At the r2SCAN+rVV10 level, Y3Mn4ZnGa [C2/m] shows a Fermi-level density of states of 0.73 per eV per atom. According to r²SCAN, the (001) surface of Th3Rh [Pnma] has a surface energy per unit area of 1.18 J/m². At the LDA (VWN) level, ordered Mg0.75Zn0.25O [Pm-3m] (-1% biaxial strain in the (001) plane) shows a CBM effective mass of 0.28 m₀. At the r2SCAN+U level, Ca3EuN2H2 [R-3m] shows a divalent-to-trivalent valence transition energy of -1.02 eV per ion and a volumetric shrinkage −ΔV/V on valence change from 2+ to 3+ of 6.6 %. At the HSE level, Ba3GeBr2 [Immm] shows a calculated electronic band gap of 0.19 eV. According to GGA-PBEsol, LiCdP [F-43m] (on the lattice of LiZnP) (remark: without LO-TO splitting) has a highest phonon wavenumber at q = 0 (without LO–TO splitting) of 408 1/cm. According to r²SCAN, LuOs2B2 [Fddd] has a volumetric mass density of 13.50 g/cm^3, an energy above the lowest-energy combination of other phases of 45 meV per atom, a cohesive energy (E_coh) of 7.09 eV/atom and a Fermi-level density of states of 0.28 per eV per atom. At the GGA-PBEsol level, TiWAlC [P63mc] shows a volumetric mass density of 8.546 g/cm^3, an average nearest-neighbor distance of 2.262 Å, a unit-cell parameter a of 2.994 Å, a c of 13.55 Å and an average nearest-neighbor distance at the 12-coordinate Al site of 2.899 Å. At the r²SCAN level, CsHfF5 [Pnma] shows a net spin moment of 0.00 Bohr magnetons per atom. According to GGA-PBE, hexagonal Pd2Ge [P-62m] has a net spin moment of 0.00 Bohr magnetons per atom. According to r²SCAN, NaCo4S5 [R-3m] has a volumetric mass density of 4.32 g/cm^3, an energy above the lowest-energy combination of other phases of 102 meV per atom, a cohesive energy (E_coh) of 4.01 eV/atom and a Fermi-level density of states of 0.33 per eV per atom. According to GGA-PBEsol, CaAuP [F-43m] (remark: without LO-TO splitting) has a highest phonon wavenumber at q = 0 (without LO–TO splitting) of 231 1/cm. At the r²SCAN level, cobalt mercury tetraselenocyanate (HgCo(SeCN)4) [I-4] (remark: the magnetic order is undecided) shows a maximum local magnetic moment of 2.39 Bohr magnetons, a saturation magnetic polarisation Js of 0.11 T and an energy advantage of parallel spin alignment over the best alternative arrangement of 0.0 meV per magnetic atom. According to r2SCAN+rVV10, CsAgTiSe3 [Cmcm] has a volumetric mass density of 5.54 g/cm^3, an energy above the lowest-energy combination of other phases of 133 meV per atom, a cohesive energy (E_coh) of 3.85 eV/atom and a Fermi-level density of states of 0.12 per eV per atom. According to r²SCAN, MgZnTi2O6 [P-1] has a net spin moment of 0.00 Bohr magnetons per atom. At the rev-vdW-DF2 level, Rb2CaBiI [P4/nmm] shows a net spin moment of 0.00 Bohr magnetons per atom. According to rev-vdW-DF2, AsTeCl [C2/m] has a volumetric mass density of 4.91 g/cm^3 and an energy above the lowest-energy combination of other phases of 42 meV per atom. At the GGA-PBEsol level, hcp elemental cadmium (+1.6% uniaxial strain along [0001], other dimensions held) (remark: doubtful; without LO-TO splitting) shows a highest phonon wavenumber at q = 0 (without LO–TO splitting) of 87 1/cm. At the MACE-MPA-0+D3(BJ) (machine-learned potential) level, ZrPdSn [F-43m] shows a volume per atom of 21.0 Å^3/atom. Experimentally, it has a volume of 21.05 Å³/atom (diffraction). According to HSE, plumbic oxide (PbO2) [P-3m1] has a calculated minimum direct band gap of 1.28 eV. At the r2SCAN+rVV10 level, RuCd2H6 [R-3] shows a ΔHf of -0.03 eV/atom. At the GGA-PBEsol level, β1-NiZn [P4/mmm] shows a ρ(300 K) of 3.7 uOhm cm. According to PBE+D3(BJ), a free-standing 2D crystal of tetradymite-type Sb2SeTe2 (3 layers) has an energy of cleavage of 0.47 J/m². According to HSE, LuTiNbO6 [Imm2] has a net spin moment of 0.00 Bohr magnetons per atom. According to GGA-PBE, Sc2InN3 [P-3m1] has an average electronic part of the relative permittivity of 9.359, a n_avg (long-wavelength limit, mean over directions) of 3.059 and an extraordinary minus ordinary refractive index of -0.060. At the HSE06@PBE level, barium zinc tungstate (Ba2ZnWO6) [Fm-3m] (at 2 GPa) shows a calculated electronic band gap of 4.89 eV. According to GGA-PBE, Li2MgSb [Fm-3m] has a volumetric mass density of 3.39 g/cm^3, an energy above the lowest-energy combination of other phases of 145 meV per atom, a cohesive energy (E_coh) of 2.24 eV/atom and a Fermi-level density of states of 0.30 per eV per atom. At the GGA-PBEsol level, Hf4PdH2 [I4/mmm] shows a volume per atom of 15.1 Å^3/atom. At the GGA-PBE level, Y2HgZn3 [P6/mmm] shows a net spin moment of 0.00 Bohr magnetons per atom. At the PET-OMAD-S (machine-learned potential) level, HfSnO4 [I41md] shows an arithmetic mean of the Voigt and Reuss shear moduli of 73.90 GPa, an E_Hill of 197.2 GPa, a highest Γ-point phonon frequency of the simulation cell of 761.2 1/cm, a mixing energy relative to SnO2 and HfO2 in the P42/mnm structure of 25.96 meV per atom, an isotropic Poisson ratio (VRH) of 0.334 and a vL (polycrystal) of 6.045 km s⁻¹. At the PET-MAD-S 1.6 (machine-learned potential) level, CuTiS2 [P-3m1] shows a ΔHf of -1.08 eV/atom. At the r2SCAN+D3(BJ)-ATM level, a (010)-oriented ordered ScTa0.5Nb0.5O4 surface [Cmmm] (10.4 Å film) shows a surface electron affinity of 4.84 eV.